DFT results

## wurtzite cadmium sulphide in P6<sub>3</sub>mc, +1.5% (0001) biaxial strain
r2SCAN results
lattice constant a: 4.230 Å
lattice constant c: 6.675 Å
density: 4.639 g/cm³
mean distance to the nearest neighbour: 2.562 Å
shortest distance from Cd to its first shell of neighbours: 2.562 Å
longest distance from Cd to its first shell of neighbours: 2.562 Å
experiment: unstrained CdS (greenockite, hexagonal, P63mc): density 4.82 g/cm³; unstrained CdS (hexagonal, P63mc): a = 4.135, c = 6.749 Å

## La<sub>4</sub>FeSb<sub>2</sub>S<sub>10</sub> in Pbcm
RPBE results
lattice constant a: 15.327 Å
lattice constant b: 7.773 Å
lattice constant c: 13.414 Å
experiment: a = 15.066, b = 7.59, c = 13.341 Å (293 K, diffraction, on the paper's own axes)

## Cs<sub>2</sub>CdSn<sub>3</sub>Se<sub>8</sub> in P2<sub>1</sub>2<sub>1</sub>2<sub>1</sub>
BEEF-vdW results
lattice constant a: 8.201 Å
lattice constant b: 13.654 Å
lattice constant c: 19.083 Å
experiment: a = 7.934, b = 12.734, c = 18.539 Å (293 K, diffraction, on the paper's own axes)

## RuCoNi2Si8 in R-3m, at 3 GPa
r2SCAN results
lattice constant a: 3.787 Å
lattice constant c: 37.83 Å
density: 5.324 g/cm³
mean distance to the nearest neighbour: 2.308 Å
shortest distance from Si to its first shell of neighbours: 2.263 Å
longest distance from Si to its first shell of neighbours: 2.904 Å

## YWO<sub>4</sub> in Cmmm
PBEsol results
lattice constant a: 6.793 Å
lattice constant b: 6.916 Å
lattice constant c: 3.289 Å
density: 7.237 g/cm³
mean distance to the nearest neighbour: 1.999 Å

## TaNi<sub>3</sub> in Pmmn, -1.5% (001) biaxial strain
r2SCAN results
lattice constant a: 4.148 Å
lattice constant b: 4.988 Å
lattice constant c: 4.572 Å
density: 12.53 g/cm³
mean distance to the nearest neighbour: 2.489 Å
shortest distance from Ta to its first shell of neighbours: 2.499 Å
experiment: TaNi3 (Pmmn): a = 4.24, b = 5.1, c = 4.52 Å (diffraction, on the paper's own axes)

## NaSrPbNbO<sub>6</sub> in F-43m
HSE06 results
lattice constant a: 8.152 Å
density: 6.213 g/cm³
mean distance to the nearest neighbour: 2.160 Å

## Pd<sub>2</sub>B in Pnnm, Al<sub>Pd</sub>, on 1 of 16 sublattice sites
r2SCAN results
lattice constant a: 4.585 Å
lattice constant b: 5.264 Å
lattice constant c: 3.174 Å
mean distance from the doped site to its 3 nearest neighbours: 2.301 Å
change in volume per atom: 0.600 %

## Cs2Ba3(P2O7)2 in P212121
PBEsol results
lattice constant a: 8.949 Å
lattice constant b: 9.623 Å
lattice constant c: 18.680 Å
experiment: a = 9.017, b = 9.606, c = 18.689 Å (296 K, diffraction, on the paper's own axes)

## Y<sub>2</sub>ZnIn in P4/mmm, uniaxial strain ∥ [001]: +1.2%
r2SCAN results
lattice constant a: 3.618 Å
lattice constant c: 7.506 Å
density: 6.049 g/cm³
mean distance to the nearest neighbour: 3.135 Å
shortest distance from Y to its first shell of neighbours: 3.095 Å
longest distance from Y to its first shell of neighbours: 4.023 Å

## MnFePd2Ni4 in Pmm2
r2SCAN results
lattice constant a: 3.647 Å
lattice constant b: 3.675 Å
lattice constant c: 7.333 Å
density: 9.434 g/cm³
mean distance to the nearest neighbour: 2.543 Å

## tellurium disulfide in P-3m1, +3% (0001) biaxial strain
r2SCAN+D3(BJ) results
lattice constant a: 3.903 Å
lattice constant c: 5.707 Å
density: 4.228 g/cm³
mean distance to the nearest neighbour: 2.704 Å
shortest distance from Te to its first shell of neighbours: 2.704 Å
longest distance from Te to its first shell of neighbours: 2.704 Å

## Cs2LiLuI6 in I4/mmm
HSE06 results
lattice constant a: 8.465 Å
lattice constant c: 11.96 Å
density: 4.686 g/cm³
mean distance to the nearest neighbour: 3.229 Å

## Hf<sub>2</sub>Nb<sub>2</sub>WC<sub>5</sub> in R3m, P<sub>C</sub> (next to 6 Hf), on 1 of 20 sublattice sites
r2SCAN results
lattice constant a: 3.219 Å
lattice constant c: 39.36 Å
mean distance from the doped site to its 6 nearest neighbours: 2.439 Å
change in volume per atom: 2.394 %

## stannite Cu2HgSiTe4 in I-42m
HSE06 results
lattice constant a: 6.156 Å
lattice constant c: 11.91 Å
density: 6.373 g/cm³
mean distance to the nearest neighbour: 2.591 Å
mean distance from Cu to its 4 nearest neighbours: 2.593 Å
experiment: a = 6.092, c = 11.831 Å (tetragonal), density 6.5416 g/cm³ (tetragonal, calculated from X-ray cell)

## thorium monosulfide in Fm-3m
PBE results
lattice constant a: 5.718 Å
experiment: a = 5.682 Å (face-centred cubic)

## TaSn<sub>3</sub>S<sub>2</sub>Se<sub>6</sub> in P3m1
r2SCAN+D3(BJ) results
lattice constant a: 3.708 Å
lattice constant c: 24.65 Å
density: 6.084 g/cm³
mean distance to the nearest neighbour: 2.636 Å
shortest distance from Sn to its first shell of neighbours: 2.588 Å
longest distance from Sn to its first shell of neighbours: 2.682 Å

## LaY2Sc2, (101) film, about 12 Å thick (on the ordered crystal's own axes)
PBEsol results
lattice constant a: 9.123 Å
lattice constant b: 9.783 Å
mean distance to the nearest neighbour: 3.175 Å
height between the outermost atoms: 10.61 Å

## SnPbAs<sub>2</sub> in R3m
r2SCAN+rVV10 results
lattice constant a: 3.979 Å
lattice constant c: 21.87 Å
density: 7.907 g/cm³
mean distance to the nearest neighbour: 2.891 Å
shortest distance from Sn to its first shell of neighbours: 2.832 Å
longest distance from Sn to its first shell of neighbours: 2.928 Å

## Cs<sub>4</sub>H<sub>3</sub>Br in Pmmm
r2SCAN results
lattice constant a: 4.677 Å
lattice constant b: 6.867 Å
lattice constant c: 9.518 Å
density: 3.338 g/cm³
mean distance to the nearest neighbour: 3.251 Å
mean distance from Cs to its 6 nearest neighbours: 3.372 Å

## L12 Ni3Fe in Pm-3m, V substituting for Ni, 1 in 24
PBEsol results
remark: doubtful
lattice constant a: 3.495 Å
mean distance from the doped site to its 12 nearest neighbours: 2.484 Å
change in volume per atom: 0.523 %

## SrNiSi in P4/nmm, -0.5% (001) biaxial strain
r2SCAN results
lattice constant a: 3.964 Å
lattice constant c: 8.939 Å
density: 4.124 g/cm³
mean distance to the nearest neighbour: 2.582 Å
shortest distance from Sr to its first shell of neighbours: 3.200 Å
longest distance from Sr to its first shell of neighbours: 3.315 Å

## zirconium triiodide in Pmmn
r2SCAN+D3 results
lattice constant a: 6.639 Å
lattice constant b: 12.729 Å
lattice constant c: 7.355 Å
experiment: a = 6.679, b = 12.594, c = 7.292 Å (293 K, diffraction, on the paper's own axes)

## scheelite-type europium(II) tungstate
r2SCAN results
lattice constant a: 5.380 Å
lattice constant c: 11.735 Å
experiment: a = 5.411, c = 11.936 Å (scheelite type)

## Ti3B4 in Immm
r2SCAN results
lattice constant a: 3.032 Å
lattice constant b: 3.258 Å
lattice constant c: 13.72 Å
density: 4.579 g/cm³
mean distance to the nearest neighbour: 2.018 Å
experiment: a = 3.259, b = 13.73, c = 3.032 Å (powder X-ray diffraction, on the paper's own axes), density 4.558 g/cm³ (X-ray density)

## Ba<sub>2</sub>IrPtGe in P4/nmm, Ga<sub>Ge</sub>, with 25% gallium
r2SCAN results
lattice constant a: 4.362 Å
lattice constant c: 15.19 Å
mean distance from the doped site to its 4 nearest neighbours: 2.532 Å
change in volume per atom: 0.544 %

## Zr<sub>5</sub>N<sub>5</sub>O<sub>2</sub> in C2/m
r2SCAN results
lattice constant a: 10.51 Å
lattice constant b: 3.095 Å
lattice constant c: 9.174 Å

## niobium pentafluoride in C2/m
vdW-DF-cx results
lattice constant a: 9.775 Å
lattice constant b: 14.641 Å
lattice constant c: 5.231 Å
cell angle β: 95.51 degrees
experiment: a = 9.627, b = 14.456, c = 5.128 Å (293 K, powder XRD, on the paper's own axes)

## Al<sub>2</sub>In<sub>2</sub>PAsSb<sub>2</sub> in Cm, uniaxial strain ∥ [100]: -1%
HSE06 results
lattice constant a: 14.13 Å
lattice constant b: 4.283 Å
lattice constant c: 7.451 Å
density: 4.728 g/cm³
mean distance to the nearest neighbour: 2.536 Å
shortest distance from In to its first shell of neighbours: 2.548 Å

## MgSc3Pd12 in P4/mmm
r2SCAN results
lattice constant a: 3.965 Å
lattice constant c: 15.85 Å

## La<sub>2</sub>Fe<sub>3</sub> in P-3m1, Mn<sub>Fe</sub> (6-fold site), on 1 of 18 sublattice sites
r2SCAN results
lattice constant a: 4.138 Å
lattice constant c: 8.166 Å
mean distance from the doped site to its 6 nearest neighbours: 2.466 Å
change in volume per atom: 0.456 %

## MgCd2HgSe4 in Pmm2
r2SCAN results
lattice constant a: 4.321 Å
lattice constant b: 8.608 Å
lattice constant c: 6.095 Å
density: 5.608 g/cm³
mean distance to the nearest neighbour: 2.618 Å